First-principles data

With HSE06, we obtain for C22H20N2O18U2 (space group P-1) a calculated smallest valence-to-conduction band separation at the same k-point of 3.34 eV, a calculated E_g^SOC of 3.27 eV and a calculated lowest direct energy gap with spin–orbit effects of 3.32 eV. With HSE06 + spin-orbit coupling, we obtain for electrons in AgC6F5 (space group Cmcm) a Seebeck coefficient S at T = 600 K and doping concentration 1e+18 cm⁻³ of -757 μV K⁻¹, a Seebeck coefficient S at T = 600 K and doping concentration 1e+19 cm⁻³ of -558 μV K⁻¹, a Seebeck coefficient S at T = 600 K and doping concentration 1e+20 cm⁻³ of -360 μV K⁻¹ and a Seebeck coefficient S at T = 600 K and doping concentration 1e+21 cm⁻³ of -160 μV K⁻¹. Calculations on Ca4Ti4O11 (space group P1) with r²SCAN+U yield a number of electrons in occupied 3d states per Ti atom of 2.0, an occupied Ti 3d band center relative to the valence band maximum of -5.14 eV, a number of electrons in occupied 2p states per O atom of 5.1 and an occupied O 2p band center relative to the valence band maximum of -4.78 eV. With r²SCAN+rVV10, we obtain for C15H12Cl2O2 (space group P-1) an electron m* at 3° relative to [101] of 5.3 mₑ, an effective electron mass at 6° to the b* axis of 23 mₑ and an effective electron mass at 24° to the a direction of 32 mₑ. Calculations on amorphous Ta50Ti50 oxide with r²SCAN+rVV10 (remark: a learned potential made the glass) yield a ρ of 6.184 g/cm³, a Young's modulus E of 102.956 GPa, an average cation CN of 5.667, an average bond length d_avg of 1.950 angstrom and a formation energy relative to the pure elements of -3.142 eV/atom. Calculations on Cu3SbTe4 (space group I-42m) with r²SCAN+SOC yield a DOS within ~0.4 eV of E_F of 0.337 states/eV per atom. With HSE06, we obtain for Ba3SrRu2O9 (space group C2/c) a calculated smallest valence-to-conduction band separation at the same k-point of 2.81 eV. Calculations on the In0.0625Ga0.9375As0.6875P0.3125/AlAs0.75P0.125Sb0.125 heterojunction, strained to GaAs (001) with HSE06 + spin-orbit coupling yield a conduction band offset ΔE_c (positive if lower in In0.0625Ga0.9375As0.6875P0.3125) of -0.066 eV, a valence band offset ΔE_v (positive if lower in AlAs0.75P0.125Sb0.125) of 0.236 eV, a calculated E_g(In0.0625Ga0.9375As0.6875P0.3125) of 1.474 eV and a calculated E_g(AlAs0.75P0.125Sb0.125) of 1.644 eV. Calculations on Ba2Pd4Al3 (space group Cmce) with r2SCAN yield a bandwidth of hyperbolic dispersion of 0.00 eV and an absorptive part ε_2 of the interband dielectric function averaged from 800 to 2500 nm of 38. Calculations on CaPd2PtB (space group P4/mmm) with r2SCAN yield an imaginary part of the dielectric constant due to interband transitions at 0.5 eV of 34, an imaginary part of the dielectric constant due to interband transitions at 0.75 eV of 25, an imaginary part of the dielectric constant due to interband transitions at 1 eV of 14, an imaginary part of the dielectric constant due to interband transitions at 1.25 eV of 11, an imaginary part of the dielectric constant due to interband transitions at 1.5 eV of 15 and an imaginary part of the dielectric constant due to interband transitions at 2 eV of 25. With r²SCAN+U, we obtain for monoclinic FePO4 (space group P21/c) a ΔH_f of -2.19 eV/atom. In the lab, FePO4 (heterosite, Pnma) shows a formation enthalpy of -299.6 kcal/mol. With r²SCAN+rVV10, we obtain for HfPt4S10 (space group C2/m) (remark: without LO-TO splitting) a top zone-centre optical mode of 359 cm-1. With HSE06 + spin-orbit coupling, we obtain for CuGaOS (space group P21/c) an intrinsic Seebeck coefficient at 900 K with DOS scattering of -714 μV K⁻¹. Calculations on Ti4VMn5 (space group P4/mmm) with r2SCAN yield an unscreened Drude plasma energy of 4.33 eV, a smallest principal value of unscreened ħω_p of 3.29 eV, a lowest plasmon excitation energy of 9.84 eV, a solar absorptance of an opaque sample of 44 %, a T_vis of a 10 nm film of 26 % and a bandwidth of hyperbolic dispersion of 0.00 eV. Calculations on CuCoAlO4 (space group P4122) with r²SCAN+U yield an O c-axis RMS displacement at 298 K of 0.066 angstrom and an rms vibrational amplitude of oxygen in a direction perpendicular to c at 298 K of 0.066 angstrom. With r²SCAN+rVV10, we obtain for Ba3Sb2P (space group P-62m) (at 300 K) a lattice thermal conductivity κ_L in the a direction of 1.7 W/mK, a LTC along the b-axis of 1.7 W/mK and a κ_L,c of 2.2 W/mK. Calculations on BiNiSe (space group Pmn21) with r2SCAN yield a PDOS(E_F) of bismuth 6s orbitals per eV per atom of Bi of 0.064, a PDOS(E_F) of bismuth 6p orbitals per eV per atom of Bi of 0.24, a PDOS(E_F) of nickel 3d orbitals per eV per atom of Ni of 0.73 and a PDOS(E_F) of selenium 4p orbitals per eV per atom of Se of 0.33. Calculations on C6H6N2O3 (space group P-1) with r²SCAN+rVV10 yield a mean atomic volume of 9.3 Å³/atom. Experimentally, it has a volume of 9.87 Å³/atom (150 K, diffraction). With r2SCAN, we obtain for UReB3 (space group P63/mmc) (+0.8% uniaxial strain along [11-20]) a mean atomic volume of 11.4 Å³/atom. In the lab, unstrained UReB3 (P63/mmc) shows a volume of 11.40 Å³/atom (diffraction). With PBEsol, we obtain for CsLiGeF6 (space group P312) (on the lattice of RbLiGeF6) a lowest ω_opt(Γ) (< 0 if imaginary) of 53.54 cm-1, a one-third of the trace of the high-frequency dielectric tensor of 2.087, an orientationally averaged refractive index in the long-wavelength limit of 1.445 and a signed birefringence (n_ε − n_ω) of 0.011. With PBEsol, we obtain for Sn2Zn4SeTe5 (space group P3m1) a mean atomic volume of 24.5 Å³/atom. Calculations on Sr2SnGe3 (space group Pnma) with r2SCAN yield a nearest-neighbour Ge–Ge distance of 2.52 angstrom, a NN Sn–Ge separation of 2.76 angstrom and a NN Sr–Ge separation of 3.25 angstrom. With r²SCAN+rVV10, we obtain for LaYGeS (space group R3m) a density of states at the Fermi level of 0.21 per eV per atom. With r2SCAN, we obtain for ZrMo3B2C2 (space group Amm2) a mean atomic volume of 11.0 Å³/atom. Calculations on the (001) surface of MgAlCrO4 (space group Imma) (ending in half a plane of Al2O4 over Mg) with r²SCAN+U yield a surface energy σ of 2.84 J/m2. Calculations on C17H16Cl3N3O (space group P-1) with r²SCAN+rVV10 yield an O-site V_zz of 24.6 ×10²¹ V/m², a quadrupole asymmetry parameter for oxygen of 0.49, an absolute value of eQV_zz/h at the oxygen nucleus of 15.2 MHz and an O NQR frequency ν_NQR (highest line) of 4.38 MHz. Calculations on AuIn5Te8 (space group C2) with r²SCAN+rVV10 yield a bulk modulus K of 30 GPa. With r2SCAN, we obtain for YAuSb2 (space group P4/nmm) an absorptive part ε_2 of the interband dielectric function averaged from 800 to 2500 nm of 22. Calculations on the AgH3NBr(010) surface (space group P21/m) (5.9 Å film) with rev-vdW-DF2 yield a calculated band-gap energy of 2.50 eV. With BEEF-vdW, we obtain for 1T-MnO2 a total magnetic moment per atom of 1.00 μB per atom. Calculations on MgCd2As2 (space group P-3m1) with r2SCAN yield a NN Cd–As separation of 2.71 angstrom and a NN Mg–As separation of 2.90 angstrom. With r2SCAN, we obtain for In5Sn4Bi (space group P4/mmm) a real part of the dielectric constant at a wavelength of 633 nm of -35 and an ε_2 at 633 nm of 31.